formula, symmetry, method, formation energy [eV/atom], observed
Rb₂NaSbF₆, Fm3̄m, r2SCAN meta-GGA, -2.78, -
Ag2TeI6, Cc, r2SCAN meta-GGA, -0.20, -
Cs₂Te, Pnma, r2SCAN meta-GGA, -1.24, "formation enthalpy = -363 kJ/mol (at 298.15 K, by solution calorimetry)"
CaY2S2F4, I4/mmm, r2SCAN meta-GGA, -3.65, -
LuCrB₄, Pbam, r2SCAN meta-GGA, -0.73, -
Zn2FeOCl5, Pmm2, r2SCAN+U+rVV10, -1.34, -
BaCrSe₃, P1̄, r2SCAN+rVV10, -1.38, -
wolframite-type ScTaO4, P2/c, r2SCAN meta-GGA, -3.49, -